Computed values

crystal, symmetry, case, method, remark, result, experiment
Sr7CaPd2O12, "R32, rhombohedral", -, DFT (r2SCAN), -, field gradient Vzz (Ca) -5.42 ×10²¹ V/m²; field gradient's asymmetry (Ca) 0.00; quadrupole coupling size (Ca) 5.35 MHz; highest NQR line (Ca) 1.15 MHz, -
SC16 gallium(III) arsenide, -, -4.5% uniaxial strain parallel to [111], CAM-B3LYP, -, volume 20.6 Å³/atom, unstrained GaAs (F-43m): volume = 22.59 Å³/atom (diffraction)
SrAg9Zn2, "I4_1/amd, tetragonal", -, DFT (r2SCAN), -, nearest neighbours (Ag–Zn) 2.71 Å; nearest neighbours (Sr–Ag) 3.48 Å, -
BaCa2YAu4, "R-3m, rhombohedral", -, DFT (r2SCAN), -, width of hyperbolic range 0.00 eV; mean interband ε2 from 800 to 2500 nm 29, -
Sr2Al2O5, "Ima2, orthorhombic", -, DFT (r2SCAN), -, bulk modulus 140 GPa, -
Sc2Pd6Ga, "R-3m, rhombohedral", -, DFT (r2SCAN), -, interband ε2 (3 eV) 14; interband ε2 (5 eV) 6.1, -
CaRhBi(1 0 0) slab, "Pnma, orthorhombic", 3.6 Å thin film, HSEsol, -, calculated smallest direct gap 0.648 eV, -
Sr2O(CN2), "R-3m, rhombohedral", native nitrogen interstitial, r²SCAN with HSE06 band edges, -, unpaired electrons (charge 0) 1; unpaired electrons (charge -1) 0.00; unpaired electrons (charge -3) 0.00, -
Ga3AlO6, "R-3, rhombohedral", calculated at 300 K, DFT (r2SCAN), -, lattice thermal conductivity (a) 12 W/(m K); lattice thermal conductivity (b) 12 W/(m K); lattice thermal conductivity (c) 15 W/(m K), -
BaLaCoO4, "I4mm, tetragonal", -, hybrid DFT (HSE06), doubtful: it relaxed to a cell whose proportions differ from the given one's by over 8%, calculated band gap 0.00 eV, -
LISe, "Pna2_1, orthorhombic", nickel-for-lithium substitution, DD-RSH-CAM, -, transition level above valence band (+1/0) 3.05 eV; transition level below conduction band (+1/0) 0.26 eV, -
PtZn4(1 1 -1) slab, "Cm, monoclinic", -, DFT (r2SCAN), -, surface energy 1.14 J/m2, -